DFT results

| compound | symmetry | system | theory | remark | result | experimental value |
|---|---|---|---|---|---|---|
| TiTaMn2Ir2Al2 | P-4m2 | - | r2SCAN | - | net spin moment (with spin-orbit coupling) 1.00 μB per formula unit | - |
| ThNF | R-3m | at 300 K | r2SCAN | - | median free path (heat carriers) 37 nm; median speed (heat carriers) 2.5 km/s; median lifetime (heat carriers) 14 ps | - |
| Ta$_2$Nb$_{10}$RhAu$_3$ | Pmmm, no. 47 | - | r2SCAN | - | resistivity times mean free path along worst axis 15.6 ×10⁻¹⁶ Ω m² | - |
| HfCrB4 | Cmmm | - | r2SCAN | - | elastic constant (C11) 622 GPa; elastic constant (C12) 82.7 GPa; elastic constant (C13) 111 GPa; elastic constant (C22) 603 GPa; elastic constant (C23) 119 GPa; elastic constant (C33) 470 GPa | - |
| ZnAl2GeN4 | I-42m | - | HSE06+D3 | - | net magnetic moment 0.00 μB per atom | - |
| amorphous Ge25Si8Se53Te14 | - | - | r2SCAN+rVV10 | a learned potential made the glass | harmonic heat capacity (500 K) 0.303 J/(g K); harmonic heat capacity (600 K) 0.306 J/(g K) | - |
| Sn2Ge11Si | R3m | - | PET-MAD-S 1.6 (machine-learned potential) | - | bulk modulus 57 GPa | - |
| W$_3$MoSe$_6$S$_2$ | P3m1, no. 156 | - | r2SCAN+rVV10 | - | electrons per atom (filled shells, W 5d) 5.0; band centre from the valence band top (filled shells, W 5d) -3.43 eV; electrons per atom (filled shells, Mo 4d) 5.2; band centre from the valence band top (filled shells, Mo 4d) -3.03 eV; electrons per atom (filled shells, Se 4p) 4.2; band centre from the valence band top (filled shells, Se 4p) -3.63 eV | - |
| RuNi$_2$Ga | P4/mmm, no. 123 | - | HSE06 | - | calculated band gap 0.00 eV | - |
| ScPd$_6$Au$_5$ | Immm, no. 71 | - | r2SCAN | - | elastic constant (C11) 206 GPa; elastic constant (C12) 149 GPa; elastic constant (C13) 127 GPa; elastic constant (C22) 202 GPa; elastic constant (C23) 153 GPa; elastic constant (C33) 206 GPa | - |
| anti-Th3P4-type La$_4$Sb$_3$ | - | - | r2SCAN+rVV10 | - | volume 32.3 Å³ per atom | volume 31.89 Å³/atom (diffraction) |
| Ca$_2$MgZn$_4$Si$_3$ | P$\bar{4}$m2, no. 115 | - | r2SCAN | - | elastic constant (C11) 136 GPa; elastic constant (C12) 36.6 GPa; elastic constant (C13) 33.5 GPa; elastic constant (C33) 156 GPa; elastic constant (C44) 53.4 GPa; elastic constant (C66) 42.9 GPa | - |